With HSE06, we obtain for Zn3Al (Pm-3m, #221) a lowest optical phonon at the zone centre (negative if imaginary) of 104.5 cm⁻¹.

With r2SCAN+D3, from the elastic constants, we obtain for PoSe2 (P-3m1, #164) a longitudinal sound speed of a polycrystal of 2.75 km/s, a shear sound speed of a polycrystal of 1.59 km/s and a Debye temperature from the elastic constants of 161 K.

With r2SCAN+rVV10 with HSE06 band edges, we obtain for a sulfur vacancy (VS) in Mg2Cd3TeS4 (I-4m2, #119) (site 4f at 0 0.5 0.64, in the growth that favours it most) (remark: further charges may be stable) a formation energy with Fermi level at valence band top (charge +2) of 0.93 eV, a formation energy with Fermi level at valence band top (charge +1) of 2.15 eV, a formation energy with Fermi level at valence band top (charge 0) of 1.90 eV, a formation energy with Fermi level at valence band top (charge -1) of 3.78 eV and a formation energy with Fermi level at valence band top (charge -2) of 5.92 eV.

Calculations on crystalline RuTi/a-Al2O3, interfacial oxygen 7 nm⁻² with r2SCAN with HSE06 band edges (remark: a learned potential made the glass; doubtful) yield a hole barrier of 3.977 eV.

With r2SCAN, we obtain for In11Sn (P6/mmm, #191) an interband ε2 (3 eV) of 3.7 and an interband ε2 (5 eV) of 0.85.

Calculations on Ba8RhPd3 (C222, #21) with r2SCAN yield a mean Bader charge (Ba) of 0.85 e, a mean Bader charge (Rh) of -1.77 e and a mean Bader charge (Pd) of -1.59 e.

Calculations on Ti3Pd2Zn (P4mm) with r2SCAN yield a resistivity times mean free path along worst axis of 21.2 ×10⁻¹⁶ Ω m² and a spin polarisation of current of -14 %.

With r2SCAN+rVV10, we obtain for a MoSi2 (001) [I4/mmm]/Ti9Se2 (010) [Pbam] stack a work of separation of 2.52 J/m², a shortest distance across of 2.43 Å and a contact potential of 0.56 eV.

Calculations on RbBe2(BO3)F2 (R-3c, #167) with r2SCAN yield a r2SCAN gap without the coupling of 6.74 eV. Measurements on RbBe2(BO3)F2 (R32) find an optical gap of 8.18 eV (UV absorption edge).

Calculations on Lu5Sb3S (P6_3/mcm, #193) with PET-OMAD-S (machine-learned potential) yield a volume of 23 Å³ per atom.

With LDA, we obtain for UOsGa5 (P4/mmm, #123) a volume of 17 Å³ per atom.

With r2SCAN shifted to the HSE06 gap, we obtain for TbTmSi2O7 (C2, #5) a refractive index at long wavelengths of 1.71, an electronic permittivity of 2.93, a refractive index at 589 nm of 1.73, a birefringence at long wavelengths of 0.053, a birefringence at 589 nm of 0.055 and a Abbe number of 67.

Calculations on BaCuSeF (P4/nmm, #129) with LDA yield an energy of formation of -2.1 eV per atom.

With r2SCAN+rVV10, we obtain for RbCeCdS3 (Cmcm, #63) an energy above hull of 29 meV/atom, a cohesive energy of 4.27 eV/atom and a density of 4.24 g/cm³.

With r2SCAN, we obtain for Cu12GaSi3 (P4/mmm) a net moment of 0.0 μB per atom.

With r2SCAN, we obtain for Sr2NiAgSn4 (Amm2, #38) an energy of formation of -0.5 eV per atom.

With HSE06, we obtain for orthorhombic KBF4 a calculated least direct gap of 10.67 eV and a calculated band gap with spin-orbit coupling of 10.62 eV.

Calculations on Ti4GaC2P (P-6m2, #187) with PET-OMat-S (machine-learned potential) yield a lowest optical phonon at the zone centre (negative if imaginary) of 103.7 cm⁻¹.

With r2SCAN+rVV10, we obtain for Rb4PbP2Se8 (Ibam) an energy above hull of 0.0 meV/atom, a cohesive energy of 3.23 eV/atom, a density of 4.48 g/cm³ and a formation energy with spin-orbit coupling of -0.870 eV/atom. When Rb4PbP2Se8 (orthorhombic) is measured, the density is 4.39 g/cm³ (calculated from X-ray cell).

Calculations on neutral hydrogen at an interstitial site (H_i) in La6IrP2Se3 (P-1, #2) (36-atom cell) with r2SCAN yield a largest shift of a host atom of 0.054 Å.

Calculations on HfTi6In5 (Immm, #71) with r2SCAN yield an electrons per atom (filled shells, Hf 5d) of 3.2, a band centre from the Fermi level (filled shells, Hf 5d) of -1.60 eV, an electrons per atom (filled shells, Ti 3d) of 2.9, a band centre from the Fermi level (filled shells, Ti 3d) of -1.35 eV, an electrons per atom (filled shells, In 5s) of 1.1 and a band centre from the Fermi level (filled shells, In 5s) of -6.29 eV.

With r2SCAN+rVV10, we obtain for Cs3Pr2TbTe6 (C2/m, #12) (remark: 4f levels left out) a calculated least direct gap of 2.01 eV, a calculated band gap with spin-orbit coupling of 1.22 eV and a calculated least direct gap with spin-orbit coupling of 1.89 eV.

Calculations on Li2PdH4 (I4/mmm) with SevenNet-l3i5 (machine-learned potential) yield a lowest optical phonon at the zone centre (negative if imaginary) of -189.9 cm⁻¹.

Calculations on beta-PbO with r2SCAN+rVV10 yield an isochoric specific heat at 298 K of 0.198 J/(g K).

With r2SCAN+U, we obtain for K2CuCl2F2 (Cmce, #64) an energy above hull of 0.0 meV/atom and a density of 2.96 g/cm³.

With SevenNet-0 (machine-learned potential), we obtain for InGa2B2P5 (R3m, #160) (at 1.5 GPa) a lowest optical phonon at the zone centre (negative if imaginary) of 28.72 cm⁻¹.

With r2SCAN, we obtain for Ti6MnGe (P2_1/m, #11) a volume of 16 Å³ per atom.

With HSE12s, we obtain for PbSe2 (I4/mcm, #140) (at 1 GPa) a volume of 27 Å³ per atom.

Calculations on PdCo2NiGe2 (P3m1, #156) with SevenNet-0 (machine-learned potential) yield an energy of formation of -0.3 eV per atom.

With r2SCAN, we obtain for Nb3VO4 (Pm-3n, #223) a largest atomic moment of 1.34 μB, a magnetisation of 0.17 T, a size of the spin polarisation at Fermi level of 54 % and a lead of parallel spins over the best other order of 18 meV per magnetic atom.

With r2SCAN, we obtain for HfRhAl2 (Cmcm, #63) a unscreened plasma energy of free electrons of 4.15 eV, a least unscreened plasma energy over polarisations of 2.95 eV, a lowest plasmon of 18.22 eV, a plasmonic quality −ε1/ε2 at 633 nm of 0.07, a sunlight absorbed by an opaque piece of 43 % and a daylight through a 10 nm film of 27 %.

Calculations on C8H8O2Se (P-1) with r2SCAN+rVV10 yield an energy above hull of 226 meV/atom, a cohesive energy of 4.85 eV/atom and a density of 1.96 g/cm³.